First-principles data

Sr₂PtPd₃ [R-3m] was studied in vdW-DF3-opt2, where its density of states within about 0.2 eV of the Fermi energy equals 0.541 states/eV per atom.

Within DFT-r2SCAN, BaMg₂Al₂ [I4/mmm] is found to have a bandwidth of hyperbolic dispersion of 0.00 eV and an average interband contribution to Im(ε) in the 800–2500 nm range of 20.

A (110) slab of CaIrB [C2/m] (thickness t = 10.9 Å) was studied in DFT-PBEsol, where its workfunction equals 3.77 eV.

P-site Si in ZnP₄ [P4₁2₁2] (at (0.07, 0.68, 0.8) on the 8b Wyckoff position) was studied in DFT-HSE06, where its acceptor ionization energy (−/0) equals 0.01 eV and its charge-state transition level (−/0) under the CBM equals 1.54 eV.

Within WC, hexagonal ZrO (pressurized to 5 GPa) is found to have a density of states within about 0.2 eV of the Fermi energy of 0.048 states/eV per atom.

Within r2SCAN+rVV10, GdCBr [C2/m] is found to have a largest local spin moment inside an integration sphere of 6.90 μB.

Ge₂SiO₆ [Ibam] was studied in DFT-r2SCAN, where its net spin moment equals 0.00 μ_B/atom.

Within DFT-r2SCAN, TiNbC [P3m1] is found to have a Ti–C nearest-neighbor distance of 2.13 Å and a Nb–C nearest-neighbor distance of 2.19 Å.

LaNi₂Al₂ [Fddd] was studied in DFT-r2SCAN, where its worst-axis ρ_0λ equals 19.8 ×10⁻¹⁶ Ω m².

ordered ZnSn₀.₅Ge₀.₅N₂ [I-4] was studied in DFT-r2SCAN, where its effective e_33 along the optimum direction equals 0.55 C/m2, its maximum longitudinal piezoelectric strain constant equals 2.3 pC/N, its highest piezoelectric d constant for shear deformation equals 4.1 pC/N, its magnitude of the hydrostatic piezoelectric strain constant equals 0.0 pC/N, its largest longitudinal open-circuit electric field per unit uniaxial stress equals 22.7 mV m/N and its max. coupling kt² equals 0.9 %.

Within DFT-r2SCAN, RuIrNi₂Si₈ [P4/mmm] is found to have a density of states within about 0.4 eV of the Fermi energy of 0.268 states/eV per atom.

Na₃Fe₅O₉ [C2/c] was studied in r2SCAN+U shifted to the HSE06 gap, where its direct absorption onset at α = 1 μm⁻¹ equals 3.73 eV, its computed absorption onset relative to the band gap equals 0.08 eV, its direct absorption onset at α = 10 μm⁻¹ equals 4.23 eV, its absorption coefficient at 589 nm from direct transitions equals 0.00 per μm and its ideal solar cell efficiency for a 0.5 μm thick absorber with direct absorption only equals 0.5 %.

MgSnF6 [Fm-3m] was studied in DFT-r2SCAN, where its conduction-band effective mass equals 0.63 m₀.

Within DFT-r2SCAN, Ni2Pt8Zn [C2/m] is found to have an average Bader charge of Ni of 0.52 e, an average Bader charge of Pt of -0.23 e and an average Bader charge of Zn of 0.78 e.

La₆InSi₂ [Immm] was studied in DFT-r2SCAN, where its worst-axis ρ_0λ equals 65.5 ×10⁻¹⁶ Ω m² and its current spin polarisation P equals -13 %.

Within DFT-r2SCAN, Ti3CBi [Cmcm] is found to have a bandgap calculated with spin–orbit coupling (SOC) of 0.00 eV.

ordered SnSe₁.₅S₀.₅ [Pm] (T/K = 600) was studied in r2SCAN+rVV10, where its median mean free path of heat-carrying phonons equals 18 nm, its v_median of heat-carrying phonons equals 2.4 km s⁻¹ and its median lifetime of the phonons responsible for heat conduction equals 6.3 ps.

SiP [R3m] (+1% uniaxial deformation along [1-100]) was studied in rev-vdW-DF2 (remark: doubtful: the gap is so narrow that the bands may be crossed or inverted), where its computed minimum vertical band gap equals 1.894 eV. In experiments on unstrained SiP (Cmc21), the band gap is 1.71 eV.

Within r2SCAN+rVV10, non-crystalline Ta₀.₉₃Lu₀.₀₇Ox (remark: a learned potential made the glass) is found to have a Cahill-Pohl minimum thermal conductivity at 300 K of 0.75 W m-1 K-1, a Cahill–Pohl κ_min in the high-temperature limit of 0.80 W m-1 K-1, a longitudinal speed of sound of 3.99 km s⁻¹ and a transverse elastic wave velocity of 2.17 km s⁻¹.

Within DFT-r2SCAN, Y₆SiS₅ [C2/m] is found to have an interband contribution to ε_2 at 0.5 eV of 36, an interband contribution to ε_2 at 0.75 eV of 9.2, an interband contribution to ε_2 at 1 eV of 3.6, an interband contribution to ε_2 at 1.25 eV of 1.9, an interband contribution to ε_2 at 1.5 eV of 1.2 and an interband contribution to ε_2 at 2 eV of 1.7.

Within DFT-r2SCAN, Th₈MgC₅ [C2/m] is found to have a G of 43 GPa and an elastic modulus of 107 GPa.

Mg-site Cu in Mg₂Sc₃Hf [P4/mmm] (on 1 of 8 sublattice sites) was studied in MACE-MPA-0 (machine-learned potential), where its substitution energy E_sub equals 0.03 eV.

Within GLLB-SC, NaCd₂AlSe₄ [I-4] (pressurized to 2 GPa) is found to have a computed E_gap of 2.98 eV.

Ba₁₂Ag₆In [Im-3] was studied in DFT-r2SCAN, where its mean atomic volume equals 42.5 Å³/atom.

RbLiOsCl6 [P312] was studied in r2SCAN+rVV10, where its electron effective mass in the ab plane equals 7.2 m₀ and its electron effective mass along the c axis equals 20 m₀.

CTe₂ [Cmce] was studied in rSCAN, where its computed E_gap equals 0.54 eV.

Within r2SCAN+rVV10 with HSE06 band edges, rhombohedral LaAlO₃ (10-14) covered by ScPdSb (110) is found to have a barrier height for holes going from the film to the substrate of 4.38 eV and a barrier height for electrons going from the substrate to the film of -0.465 eV.

Within r2SCAN+SOC, YInSe₂ [R-3m] (remark: The undoped crystal's own electrons and holes change the coefficient by 10 μV/K or more up to 10¹⁸ per cm³ at 900 K, and the second set's often at heavier doping and lower temperature too. Those values hang on the gap, and on giving electrons and holes the same relaxation time. r2SCAN usually makes a gap too narrow. HSE06 gives these bands a gap of 1.15 eV) is found to have a thermopower S (undoped, a direction, 600 K) of 27 uV/K, a thermopower S (undoped, a direction, 900 K) of 0 uV/K, an intrinsic Seebeck coefficient along the c axis at 600 K of 737 uV/K and an intrinsic Seebeck coefficient along the c axis at 900 K of 489 uV/K.

pyrite-type OsSe₂ was studied in HSEsol, where its E_f equals -0.42 eV/atom. When it is measured, the formation enthalpy is -136 kJ/mol (powder, 298 K, torsion effusion decomposition pressures).

Within DFT-r2SCAN, LiTiON [Pmmn] is found to have a Ti–O nearest-neighbor distance of 1.99 Å, a Li–O nearest-neighbor distance of 2.04 Å and a Ti–N nearest-neighbor distance of 2.04 Å.

La₃IrAl₃Sn₂ [P-62m] was studied in DFT-r2SCAN, where its free-carrier plasma frequency equals 2.58 eV, its rms Fermi velocity ⟨v_F²⟩^(1/2) equals 4.82 ×10⁵ m/s, its ρλ equals 36.3 ×10⁻¹⁶ Ω m², its ω_p,min equals 2.40 eV, its ħω_p (max) equals 2.89 eV and its resistivity–mean free path product along the best axis equals 26.1 ×10⁻¹⁶ Ω m².

Within r2SCAN with HSE06 band edges, a missing Sr atom in SrHg₂O₂Cl₂ [P2₁/c] (equilibrated with the crystal's decomposition phases) (remark: further charges may be stable) is found to have a defect formation enthalpy with the Fermi energy at midgap of 3.67 eV.